formula  symmetry  case  observed  functional  remark  result
Al2 F9 Fe1  P3̄m1  -  -  r2SCAN+U  -  shear modulus 69.5 GPa; Young's modulus 177 GPa; Poisson ratio 0.27; density 3.10 g/cm³; hydrostatic bulk modulus 128 GPa; universal anisotropy index 1.7
amorphous ITZO (Zn:In:Sn = 78:14:8)  -  -  -  r2SCAN+rVV10  a learned potential made the glass  density 5.90 g/cm³
α-SnSe  Pnma  interstitial Sn  -  HSE06  further charges may be stable  transition level above valence band (+2/0) 0.80 eV; transition level below conduction band (+2/0) 0.24 eV
Zr3TiAu4Al4  C2/m  -  -  PBEsol  doubtful: the cell and its end members may not have kept one structure  energy of mixing from TiAuAl and ZrAuAl in the P63/mmc structure 6.162 meV/atom
B3 La1 Mg1 O7  Cmme  300 K  -  r2SCAN  -  lattice thermal conductivity 9.9 W/(m K); isotopically pure lattice thermal conductivity 10 W/(m K); lattice thermal conductivity in 100 nm grains 6.9 W/(m K); lattice thermal diffusivity 3.8 mm²/s; isochoric heat capacity 2.59 MJ/(m³ K); heat capacity weighted anharmonic linewidth percent of frequency 1.1
Cs1 Np1 Se3 Tl1  P2₁/m  -  -  r2SCAN+rVV10  -  sizes of spin moments (with spin-orbit coupling, Np) 2.85 μB
Ag2CdGeTe3Se  Cm  -  -  r2SCAN+rVV10 shifted to the HSE06 gap  -  refractive index at long wavelengths 3.24; electronic permittivity 10.5; refractive index at 589 nm 2.94; birefringence at long wavelengths 0.182; birefringence at 589 nm 0.261; onset of direct absorption at 1 per μm 0.66 eV
Mg1 O6 Sc2 Sn1  R3  -  -  r2SCAN  -  rms displacement along one axis at 0 K (Mg) 0.050 Å; rms displacement along one axis at 0 K (Sc) 0.040 Å; rms displacement along one axis at 0 K (Sn) 0.030 Å; rms displacement along one axis at 0 K (O) 0.053 Å
Cs2LiAsO4  Cmc21  holes  -  r2SCAN+SOC  The holes are so heavy that they may hop rather than move in bands, which the calculation assumes  Seebeck coefficient at 900 K (doping 1e+18 per cm³) 866 μV/K; Seebeck coefficient at 900 K (doping 1e+19 per cm³) 668 μV/K; Seebeck coefficient at 900 K (doping 1e+20 per cm³) 470 μV/K; Seebeck coefficient at 900 K (doping 1e+21 per cm³) 272 μV/K
Ce2 N6 Pu1 Ta1  P2₁/c  -  -  HSE06  -  computed least direct gap 1.74 eV
Ca2MgRhO6  R-3  -  -  PBEsol  -  net magnetic moment 0.23 μB/atom
ordered Ga₀.₅Al₀.₅As₀.₅Sb₀.₅  P3m1  at p = 8 GPa  -  r2SCAN  doubtful: the pseudopotential, basis or grid may have caused an error  lowest optical phonon at the zone centre (negative if imaginary) 41.26 cm⁻¹
Ge1 Pt3 Sc4  Pmm2  -  -  LDA  -  computed band gap 0.00 eV
Ca4 Se5 Sn1  C2/m  electron transport  -  HSE06+SOC  -  Seebeck coefficient at 300 K (doping 1e+18 per cm³) -490 μV/K; Seebeck coefficient at 300 K (doping 1e+19 per cm³) -297 μV/K; Seebeck coefficient at 300 K (doping 1e+20 per cm³) -125 μV/K; Seebeck coefficient at 300 K (doping 1e+21 per cm³) -39 μV/K
Cu1 Mo1 Ni1  P6̄m2  neutral Mo antisite on the Cu site (MoCu), 36-atom simulation cell  -  r2SCAN-L  -  density of states within about 0.4 eV of the Fermi level 0.593 states/eV per atom
wurtzite cadmium telluride  -  -  CdTe (F-43m): volume 34.01 Å³/atom (diffraction)  PBEsol  -  volume 34.2 Å³/atom
Cu1 La2 Mg1  P4/mmm  -  -  r2SCAN  -  elastic constant (C11) 57.6 GPa; elastic constant (C12) 40.3 GPa; elastic constant (C13) 34.2 GPa; elastic constant (C33) 46.8 GPa; elastic constant (C44) 26.3 GPa; elastic constant (C66) 22.0 GPa
Ac1 As2 O8 Rh1  C2/m  -  -  r2SCAN  -  electron density of states mass 5.9 m_e; effective density of conduction states at 300 K 3.6e+20 per cm³; distance to the next conduction band 0.54 eV; hole mass 3.6 m_e; hole density of states mass 5.3 m_e; effective density of valence states at 300 K 3.1e+20 per cm³
Cr3 Mg2 Mn1 S8  R3̄m  600 K  -  r2SCAN  metallic, and in good metals electrons carry most of the heat; the lattice part leaves out scattering by electrons, so may be too high  lattice thermal conductivity (a) 4.7 W/(m K); lattice thermal conductivity (b) 4.7 W/(m K); lattice thermal conductivity (c) 3.4 W/(m K)
YSc2Ga2  P4/mbm  -  -  r2SCAN  -  net magnetic moment 0.03 μB/atom
Bi(N₃)₃ (bismuth triazide)  P1̄  -  -  r2SCAN+rVV10  -  elastic constant (C45) 1.7 GPa; elastic constant (C46) -5.5 GPa; elastic constant (C56) -3.2 GPa
Hf2Pd3Zn  P4mm  -  -  r2SCAN  -  elastic constant (C11) 197 GPa; elastic constant (C12) 156 GPa; elastic constant (C13) 116 GPa; elastic constant (C33) 279 GPa; elastic constant (C44) 60.7 GPa; elastic constant (C66) 111 GPa
RbBa2PaO5  Immm  -  -  r2SCAN shifted to the HSE06 gap  -  refractive index at long wavelengths 1.86; electronic permittivity 3.46; refractive index at 589 nm 1.89; birefringence at long wavelengths 0.063; birefringence at 589 nm 0.067; Abbe number 37
film of hexagonal LaZn₅(0001) on cubic LaZn(111)  -  -  -  r2SCAN+rVV10  -  work of separation 2.78 J/m²; shortest distance across 2.64 Å; contact potential 2.30 eV
Ni5 Sn1  C2/m  moments aligned ferromagnetically  -  PBEsol  -  formation energy -0.12 eV/atom
C8H4N2  P21/c  at 2 GPa  -  HSE06+BSE  -  binding energy of the lowest direct exciton 0.834 eV; energy of the lowest bright exciton 3.158 eV; refractive index at 589 nm with excitons 2.045
Mn2 O7 P1 V1  Cm  -  -  r2SCAN+U  -  net magnetic moment 0.91 μB/atom
Al2 Si1 Te1  I4̄2d  -  -  r2SCAN  -  lattice thermal conductivity along a at 300 K by the Boltzmann equation in r2SCAN 16.20 W/(m K); lattice thermal conductivity along b at 300 K by the Boltzmann equation in r2SCAN 16.20 W/(m K); lattice thermal conductivity along c at 300 K by the Boltzmann equation in r2SCAN 14.81 W/(m K); free path beyond which half of the heat is carried at 300 K by the Boltzmann equation in r2SCAN 184.9 nm; mean lattice thermal conductivity with one isotope of each element at 300 K by the Boltzmann equation in r2SCAN 16.55 W/(m K); share of the heat-carrying phonons' scattering that is by four-phonon collisions in r2SCAN at 300 K 7.7 %
TiPt5  Cmmm  -  -  EAM (force field)  -  shear modulus (Hill average) 52.12 GPa; Young's modulus (Hill average) 145.8 GPa; Poisson's ratio (Hill average) 0.399; longitudinal speed of sound in a polycrystal 4.096 km/s; transverse speed of sound in a polycrystal 1.680 km/s; elastic Debye temperature 227.8 K
Fe2CuAl3  P4/mmm  -0.75% uniaxial strain along [110]  -  PBEsol  -  lattice constant a 2.888 Å; lattice constant c 8.508 Å; density 5.995 g/cm³; mean distance to the nearest neighbour 2.444 Å; shortest distance from Al to its first shell of neighbours 2.407 Å; longest distance from Al to its first shell of neighbours 3.086 Å
B3 Mg1 Ni7  I4₁/amd  -  -  r2SCAN  -  mean Bader charge (Mg) 1.63 e; mean Bader charge (Ni) -0.10 e; mean Bader charge (B) -0.31 e
Ba2 Eu1 Nb1 O6  C2/c  Eu-151 Moessbauer spectrometry  -  r2SCAN  -  isomer shift against EuF3 (Eu) 2.8 mm/s